DFT results

Formula, Space group, System, Theory, Remark, Result, experimental value
Na3SbS3, "P213, No. 198", -, r2SCAN meta-GGA, without LO-TO splitting, ω_max(Γ) 349 cm⁻¹, "highest zone-centre phonon 334 cm⁻¹ (powder, FT-Raman)"
BaMg2Sn2, P4/nmm, -, r2SCAN meta-GGA, -, main component V_zz of the EFG tensor at Ba 3.50 ×10²¹ V/m²; quadrupole asymmetry parameter for barium 0.00; modulus of the barium nuclear quadrupole coupling e²Qq/h 20.0 MHz; highest Ba NQR frequency 9.98 MHz, -
SmCu3Fe4O12, Im-3, at 600 K, r²SCAN+U, -, lattice thermal conductivity κ_l in the absence of isotopic disorder 3.9 W/m·K; C_V/V 3.82 MJ/(m³ K); heat-capacity-weighted phonon–phonon linewidth in per cent of frequency 3.9; cubic anharmonicity of the forces at classical thermal amplitudes as a percentage of the harmonic term 20, -
CsMnFeCl6, "P-31m, No. 162", -, SOGGA, -, density of states within about 0.4 eV of the Fermi energy 0.610 states/eV per atom; spin polarization P close to the Fermi level -22.21 %; largest on-site spin moment 4.112 Bohr magnetons, -
Hf5Al3, I4/mcm, -, DFT (PBEsol), -, volume 19.3 Å^3/atom, -
BaSrMg4N4, "P-3m1, No. 164", -, DD-RSH-CAM with spin-orbit coupling, -, "calculated DD-RSH-CAM direct–fundamental gap difference E_g,dir − E_g 0.22 eV", -
RbUOSe2, P21/m, -, r²SCAN+rVV10, -, 2p orbital population per O atom (occupied states) 4.4; O 2p-band center vs. VBM (occupied states) -3.73 eV; 4p orbital population per Se atom (occupied states) 4.5; Se 4p-band center vs. VBM (occupied states) -1.74 eV, -
Te substituting for Ge at the NiGe(101)/Ge(111) interface, -, 2D concentration of 1.79×10¹⁴ atoms per cm², r2SCAN meta-GGA, the reference site may not be converged; an idealized interface; this method failed its lab check, E_seg (from bulk Ge) -2.55 eV; interfacial segregation energy relative to bulk NiGe -1.25 eV; relative solute energy in bulk NiGe (solute in bulk Ge taken as zero) -1.30 eV, -
Ni2GaAl2, "P-3m1, No. 164", -, r2SCAN meta-GGA, -, modulus of the aluminum nuclear quadrupole coupling e²Qq/h 8.87 MHz; highest Al NQR frequency 2.66 MHz, -
Ca2NH, "Fd-3m, No. 227", -, r2SCAN meta-GGA, -, E_f -0.94 eV atom⁻¹, -
Cu3AgCd2Si2O4Te4, C2, -, r2SCAN meta-GGA, -, mean distance d_avg of the 4 nearest atoms from the O site 2.242 Å, -
CeMgS3, P21/m, -, r2SCAN meta-GGA, -, effective electron mass in the b direction 40 m0, -
Bi2ZnFeO6, R3, -, r²SCAN+U, -, average phonon frequency 275 cm⁻¹; Debye temperature θ_D from the average phonon frequency 527 K; largest phonon DOS gap 19 cm⁻¹; zero-point energy correction 51.1 meV per atom; specific isochoric heat capacity c_v at T = 298 K 0.331 J/(g K), -
Sn3Se4Te2, "P-3m1, No. 164", -, rev-vdW-DF2, doubtful: it relaxed to a cell whose proportions differ from the given one's by over 8%, lowest optical phonon frequency at Γ (imaginary shown as negative) 18.45 cm⁻¹, -
Ca2MnPt3, "R-3m, No. 166", -, r²SCAN + SOC, -, orbital magnetic moment of manganese with spins along the a axis 0.029 Bohr magnetons, -
CoRuAs4, "P2/m, No. 10", -, r2SCAN meta-GGA, -, G 111 GPa; tensile modulus 267 GPa; Poisson ratio (ν) 0.20; mass per unit volume 7.90 g/cm^3; bulk modulus under hydrostatic loading 147 GPa; universal anisotropy 0.57, -